Calculations on Y2Mg3Ru2 intermetallic (space group C2/m, monoclinic) with r²SCAN yield a plasma frequency ω_p of 2.96 eV, a root-mean-square Fermi velocity of 3.46 ×10⁵ m/s, an interconnect figure of merit ρλ of 21.8 ×10⁻¹⁶ Ω m², a smallest intraband plasma frequency of 2.64 eV, a largest principal value of ω_p of 3.21 eV and a ρλ along the most favorable axis of 20.3 ×10⁻¹⁶ Ω m².
With r²SCAN, we obtain for CrRh2 intermetallic (space group I4/mmm, tetragonal) a plasma frequency ω_p of 5.27 eV, a root-mean-square Fermi velocity of 3.87 ×10⁵ m/s, an interconnect figure of merit ρλ of 7.62 ×10⁻¹⁶ Ω m², a smallest intraband plasma frequency of 3.59 eV, a largest principal value of ω_p of 5.94 eV and a ρλ along the most favorable axis of 6.26 ×10⁻¹⁶ Ω m².
With r²SCAN, we obtain for ullmannite-type PdSbTe a plasma frequency ω_p of 3.71 eV, a root-mean-square Fermi velocity of 5.47 ×10⁵ m/s and an interconnect figure of merit ρλ of 20.5 ×10⁻¹⁶ Ω m².
Calculations on HfCuAu (space group I4mm) with r²SCAN yield a plasma frequency ω_p of 3.37 eV, a root-mean-square Fermi velocity of 4.75 ×10⁵ m/s, an interconnect figure of merit ρλ of 21.8 ×10⁻¹⁶ Ω m², a smallest intraband plasma frequency of 2.86 eV, a largest principal value of ω_p of 3.59 eV and a ρλ along the most favorable axis of 19.5 ×10⁻¹⁶ Ω m².
Calculations on SrCrIrP2 (space group I-4m2) with r²SCAN yield a plasma frequency ω_p of 3.24 eV, a root-mean-square Fermi velocity of 4.67 ×10⁵ m/s, an interconnect figure of merit ρλ of 22.5 ×10⁻¹⁶ Ω m², a smallest intraband plasma frequency of 2.03 eV, a largest principal value of ω_p of 3.70 eV and a ρλ along the most favorable axis of 17.5 ×10⁻¹⁶ Ω m².
In experiments on Fe (Im-3m), the plasma energy is 4.09 eV (by Drude fit to optical constants). With r²SCAN, we obtain for bcc Fe (space group Im-3m, cubic) a plasma frequency ω_p of 7.01 eV, a root-mean-square Fermi velocity of 5.52 ×10⁵ m/s, an interconnect figure of merit ρλ of 6.55 ×10⁻¹⁶ Ω m² and a spin polarization P of the electric current of 30 %.
With r²SCAN, we obtain for Sc2CuGa3 intermetallic (space group Fmmm, orthorhombic) a plasma frequency ω_p of 4.23 eV, a root-mean-square Fermi velocity of 4.39 ×10⁵ m/s, an interconnect figure of merit ρλ of 13.5 ×10⁻¹⁶ Ω m², a smallest intraband plasma frequency of 3.82 eV, a largest principal value of ω_p of 4.67 eV and a ρλ along the most favorable axis of 12.1 ×10⁻¹⁶ Ω m².
With r²SCAN, we obtain for the zinc antimonide Zn3Sb2 (space group P-42_1m, tetragonal) a plasma frequency ω_p of 0.81 eV, a root-mean-square Fermi velocity of 3.53 ×10⁵ m/s, an interconnect figure of merit ρλ of 273 ×10⁻¹⁶ Ω m², a smallest intraband plasma frequency of 0.71 eV, a largest principal value of ω_p of 0.86 eV and a ρλ along the most favorable axis of 247 ×10⁻¹⁶ Ω m².
With r²SCAN, we obtain for SmAuSn intermetallic (space group P6_3mc, hexagonal) a plasma frequency ω_p of 1.47 eV, a root-mean-square Fermi velocity of 3.59 ×10⁵ m/s, an interconnect figure of merit ρλ of 125 ×10⁻¹⁶ Ω m², a smallest intraband plasma frequency of 0.97 eV, a largest principal value of ω_p of 1.67 eV and a ρλ along the most favorable axis of 111 ×10⁻¹⁶ Ω m².
Calculations on ScRhCu2 intermetallic (space group I4/mmm, tetragonal) with r²SCAN yield a plasma frequency ω_p of 4.03 eV, a root-mean-square Fermi velocity of 5.72 ×10⁵ m/s, an interconnect figure of merit ρλ of 18.7 ×10⁻¹⁶ Ω m², a smallest intraband plasma frequency of 3.74 eV, a largest principal value of ω_p of 4.56 eV and a ρλ along the most favorable axis of 14.7 ×10⁻¹⁶ Ω m².
With r²SCAN, we obtain for BaNiPdSb2 (space group I-4m2) a plasma frequency ω_p of 4.43 eV, a root-mean-square Fermi velocity of 6.24 ×10⁵ m/s, an interconnect figure of merit ρλ of 16.1 ×10⁻¹⁶ Ω m², a smallest intraband plasma frequency of 4.20 eV, a largest principal value of ω_p of 4.85 eV and a ρλ along the most favorable axis of 15.0 ×10⁻¹⁶ Ω m².
Calculations on Sr2In2Ge3 (space group C2/m) with r²SCAN yield a plasma frequency ω_p of 2.13 eV, a root-mean-square Fermi velocity of 3.66 ×10⁵ m/s, an interconnect figure of merit ρλ of 43.2 ×10⁻¹⁶ Ω m², a smallest intraband plasma frequency of 1.42 eV, a largest principal value of ω_p of 2.61 eV and a ρλ along the most favorable axis of 28.8 ×10⁻¹⁶ Ω m².
Calculations on Y2NiCu intermetallic (space group P2_1/m, monoclinic) with r²SCAN yield a plasma frequency ω_p of 3.78 eV, a root-mean-square Fermi velocity of 4.35 ×10⁵ m/s, an interconnect figure of merit ρλ of 16.0 ×10⁻¹⁶ Ω m², a smallest intraband plasma frequency of 2.93 eV, a largest principal value of ω_p of 4.44 eV and a ρλ along the most favorable axis of 11.9 ×10⁻¹⁶ Ω m².
With r²SCAN, we obtain for Y6C2NTe3 (space group C2/m, monoclinic) a plasma frequency ω_p of 2.62 eV, a root-mean-square Fermi velocity of 4.67 ×10⁵ m/s, an interconnect figure of merit ρλ of 35.4 ×10⁻¹⁶ Ω m², a smallest intraband plasma frequency of 1.68 eV, a largest principal value of ω_p of 3.02 eV and a ρλ along the most favorable axis of 28.0 ×10⁻¹⁶ Ω m².
Calculations on Ca3AuZn3 (space group C2/m) with r²SCAN yield a plasma frequency ω_p of 3.60 eV, a root-mean-square Fermi velocity of 4.26 ×10⁵ m/s, an interconnect figure of merit ρλ of 17.9 ×10⁻¹⁶ Ω m², a smallest intraband plasma frequency of 2.52 eV, a largest principal value of ω_p of 4.38 eV and a ρλ along the most favorable axis of 12.8 ×10⁻¹⁶ Ω m².
With r²SCAN, we obtain for Y3CuAu3 (space group Imm2) a plasma frequency ω_p of 3.73 eV, a root-mean-square Fermi velocity of 4.41 ×10⁵ m/s, an interconnect figure of merit ρλ of 17.6 ×10⁻¹⁶ Ω m², a smallest intraband plasma frequency of 3.25 eV, a largest principal value of ω_p of 4.03 eV and a ρλ along the most favorable axis of 15.6 ×10⁻¹⁶ Ω m².